Calculated properties

Formula, Space group, System, Functional, Result, experiment
cinnabar-type mercury selenide, -, -, r2SCAN+rVV10, density 8.89 g/cm3; decomposition energy (negative if stable) -168 meV per atom; atomization energy per atom 1.98 eV atom⁻¹, "HgSe (F-43m): density = 8.25 g/cm³ (300 K), cohesive energy = 344 kJ/mol (heats of formation)"
rhombohedral TlScSe₂, R-3m, -, r2SCAN+rVV10, density 6.59 g/cm3; decomposition energy (negative if stable) -45 meV per atom; atomization energy per atom 4.45 eV atom⁻¹, -
FeNiAs2, Pmc21, no spin, DFT (r2SCAN), density 8.18 g/cm3; atomization energy per atom 3.88 eV atom⁻¹; total DOS at the Fermi energy 0.61 per eV per atom, -
CsCl-type iron rhodium, -, -, DFT-PBEsol, density 10.29 g/cm3; total DOS at the Fermi energy 0.35 per eV per atom, -
cubic IrBe₃, Pm-3m, -, DFT (r2SCAN), density 9.39 g/cm3; atomization energy per atom 5.00 eV atom⁻¹; total DOS at the Fermi energy 0.32 per eV per atom, -
monoclinic manganese carbonate, P2/c, -, r2SCAN+U+rVV10, density 3.61 g/cm3; decomposition energy (negative if stable) 39 meV per atom, "MnCO3 (rhodochrosite, R-3c): density = 3.7 g/cm³ (at STP)"
tetragonal YRh₂Si₂, I4/mmm, -, DFT-PBEsol, density 7.296 g/cm3; average nearest-neighbor distance 2.517 Å; a-axis length 4.013 Å; unit-cell parameter c 9.917 Å; avg. NN distance at the Rh site (4 neighbors) 2.375 Å, "a = 4.018, c = 9.897 Å (powder, X-ray diffraction)"
monoclinic SrLaCoO₄, P2₁, -, r2SCAN+U, density 6.18 g/cm3, -
rhombohedral SrLa₃Al₈, R3m, -, DFT (r2SCAN), density 4.41 g/cm3; decomposition energy (negative if stable) 8 meV per atom; atomization energy per atom 4.00 eV atom⁻¹; total DOS at the Fermi energy 0.65 per eV per atom, -
ZrAs, Fm-3m, -, r2SCAN+rVV10, density 6.84 g/cm3; decomposition energy (negative if stable) 66 meV per atom; atomization energy per atom 5.80 eV atom⁻¹; total DOS at the Fermi energy 0.50 per eV per atom, -
antiperovskite Cr₃PtN, -, non-spin-polarized, r2SCAN+rVV10, density 11.07 g/cm3; atomization energy per atom 4.65 eV atom⁻¹; total DOS at the Fermi energy 1.352 per eV per atom, -
orthorhombic sulfur trioxide, Pna2₁, -, r2SCAN+rVV10, density 2.63 g/cm3; decomposition energy (negative if stable) 18 meV per atom; atomization energy per atom 4.05 eV atom⁻¹, "SO3 (phase not stated): density = 2.29 g/cm³ (298 K), cohesive energy = 1480.8 kJ/mol (enthalpy of atomisation at 298.15 K)"
Li13Ni2N5, P-3m1, -, DFT (r2SCAN), density 2.14 g/cm3; decomposition energy (negative if stable) -8 meV per atom; atomization energy per atom 3.12 eV atom⁻¹, -
tetragonal LiCuIn₂Se₄, I-4, -, DFT (r2SCAN), density 5.05 g/cm3; decomposition energy (negative if stable) 4 meV per atom; atomization energy per atom 3.35 eV atom⁻¹, -
TmRe, Pm-3m, -, DFT (r2SCAN), density 15.05 g/cm3; total DOS at the Fermi energy 1.307 per eV per atom, -
LiCaSb, P63mc, -, DFT (r2SCAN), density 3.78 g/cm3; decomposition energy (negative if stable) 28 meV per atom; atomization energy per atom 3.15 eV atom⁻¹, -
tetragonal Sr₂ReTcO₆, I4/m, -, DFT (r2SCAN), density 7.42 g/cm3; decomposition energy (negative if stable) 26 meV per atom; atomization energy per atom 5.82 eV atom⁻¹, -
trigonal Mg₂ZnP₂, P3m1, -, LAK, density 3.16 g/cm3; decomposition energy (negative if stable) 41 meV per atom, -
TlBiSb, P63/mmc, -, r2SCAN+rVV10, density 9.90 g/cm3; decomposition energy (negative if stable) 63 meV per atom; atomization energy per atom 2.52 eV atom⁻¹; total DOS at the Fermi energy 0.515 per eV per atom, -
CdTe, P42/mnm, -, r2SCAN+rVV10, density 5.47 g/cm3; atomization energy per atom 2.38 eV atom⁻¹, "CdTe (F-43m): density = 6 g/cm³ (300 K), cohesive energy = 96 kcal/mol, or 2.08 eV per atom (four-coordinate structure)"
PbSn(AsO4)2, C2/m, -, DFT (r2SCAN), density 5.77 g/cm3; decomposition energy (negative if stable) 9 meV per atom; atomization energy per atom 4.38 eV atom⁻¹, -
P2Te3, Cm, -, r2SCAN+rVV10, density 5.17 g/cm3; decomposition energy (negative if stable) 169 meV per atom; atomization energy per atom 2.75 eV atom⁻¹, -
tetragonal BaRh₂Sb₂, I4/mmm, -, r2SCAN+rVV10, density 7.95 g/cm3; decomposition energy (negative if stable) -23 meV per atom; atomization energy per atom 4.66 eV atom⁻¹; total DOS at the Fermi energy 0.68 per eV per atom, -
tetragonal TiAu₂, I4/mmm, -, DFT (r2SCAN), density 14.50 g/cm3; decomposition energy (negative if stable) -61 meV per atom; atomization energy per atom 4.33 eV atom⁻¹; total DOS at the Fermi energy 0.41 per eV per atom, -
orthorhombic Rb₂PdP₂, Cmcm, -, r2SCAN+rVV10, density 4.01 g/cm3; decomposition energy (negative if stable) -93 meV per atom; atomization energy per atom 3.26 eV atom⁻¹, -
monoclinic Na₂FeTeO₆, C2, -, r2SCAN+U, density 4.46 g/cm3, -
rhombohedral Dy₂Rh₃Si, R-3m, -, DFT-PBE, density 10.52 g/cm3; decomposition energy (negative if stable) 3 meV per atom; total DOS at the Fermi energy 0.53 per eV per atom, -
hexagonal NaBa₂Fe₃O₉, P6₃/mmc, -, r2SCAN+U, density 5.53 g/cm3, -
α-lithium antimonide, -, -, r2SCAN+D4, density 3.20 g/cm3; decomposition energy (negative if stable) 133 meV per atom; total DOS at the Fermi energy 0.10 per eV per atom, "density = 2.96 g/cm³ (α, Na3As type, high-temperature modification)"
Na7Co2O8, Pm, -, DFT (r2SCAN), density 2.97 g/cm3; decomposition energy (negative if stable) 81 meV per atom; atomization energy per atom 3.72 eV atom⁻¹; total DOS at the Fermi energy 0.38 per eV per atom, -
La6InGa, P4/mmm, -, r2SCAN+rVV10, density 6.88 g/cm3; total DOS at the Fermi energy 1.509 per eV per atom, -
SrNiCuGe2, I-4m2, -, DFT (r2SCAN), density 6.54 g/cm3; atomization energy per atom 4.06 eV atom⁻¹; total DOS at the Fermi energy 0.531 per eV per atom, -